Q: What does PBE give for hexagonal AuGaMg (P63/mmc)?
A: The bulk modulus B_0 is 73 GPa.

Task: estimate the PBEsol result for NiAl5 (P4/mmm).
Answer: bulk modulus B_0 100 GPa

Task: estimate the r2SCAN+rVV10 result for monoclinic AuK2Na3O4 (C2/m).
Answer: bulk modulus B_0 51 GPa

Q: What does PBE give for beta-MoB (Cmcm)?
A: The bulk modulus B_0 is 309 GPa.
Experimentally, MoB (I41/amd) has a bulk modulus of 311 GPa (powder, angle-dispersive X-ray diffraction in a diamond anvil cell).

Task: estimate the PBEsol result for TiNbMoRh (F-43m).
Answer: bulk modulus B_0 223 GPa

Q: What does r2SCAN give for monoclinic PtS3Tl2 (P21/m)?
A: The bulk modulus B_0 is 29 GPa.

Task: estimate the PET-OMAD-S (machine-learned potential) result for cubic Ru4SiTi3 (Im-3m).
Answer: bulk modulus B_0 225 GPa

Task: estimate the r2SCAN result for tetragonal B4C4GdSc (P4/m).
Answer: bulk modulus B_0 184 GPa

Q: What does PBEsol give for cubic GePtZr (F-43m) (biaxial ε_∥ = -2%, (111) plane)?
A: The bulk modulus B_0 is 177 GPa.

Q: What does r2SCAN give for Rh2VSb (I4/mmm)?
A: The bulk modulus B_0 is 200 GPa.

Q: What does PBE give for cubic BaNdO6V2 (Fm-3m) (NSP calculation)?
A: The bulk modulus B_0 is 187 GPa.

Q: What does PBEsol give for 2H-Si0.5Ge0.5 (biaxial ε_∥ = +3.6%, (0001) plane)?
A: The bulk modulus B_0 is 61 GPa.

Q: What does PBEsol give for trigonal AlBaGeH (P3m1) (uniaxial [0001] strain of -1.6%)?
A: The bulk modulus B_0 is 52 GPa.

Q: What does PET-OMAD-S (machine-learned potential) give for tetragonal Cd3Se4Sn (P4/mmm)?
A: The bulk modulus B_0 is 64 GPa.

Q: What does r2SCAN give for orthorhombic B6Co2Th (Immm)?
A: The bulk modulus B_0 is 242 GPa.

Q: What does r2SCAN give for hexagonal B4GdIr6La (P6/mmm)?
A: The bulk modulus B_0 is 249 GPa.

Q: What does PBEsol give for rhombohedral BrNSr2 (R-3m)?
A: The bulk modulus B_0 is 50 GPa.

Q: What does r2SCAN give for LaIr3Sn4 (P4/mmm) (no spin)?
A: The bulk modulus B_0 is 131 GPa.

Task: estimate the PBEsol result for L12 Pt3Sn (Pm-3m).
Answer: bulk modulus B_0 231 GPa

Task: estimate the r2SCAN+rVV10 result for SrZnSi (P63/mmc).
Answer: bulk modulus B_0 57 GPa

Q: What does PBE give for face-centered cubic Sr?
A: The bulk modulus B_0 is 12 GPa.
As measured, it has a bulk modulus of 11.6 GPa (fcc).

Q: What does PBEsol give for face-centered cubic Al (pressure: 3 GPa)?
A: The bulk modulus B_0 is 97 GPa.
Experimentally, Al (Fm-3m) at ambient pressure has a bulk modulus of 75.5 GPa (99.996% purity).

Task: estimate the PBE result for cubic ordered Cs0.75K0.25I (Pm-3m).
Answer: bulk modulus B_0 9 GPa

Task: estimate the r2SCAN result for rhombohedral C3V4 (R-3m).
Answer: bulk modulus B_0 273 GPa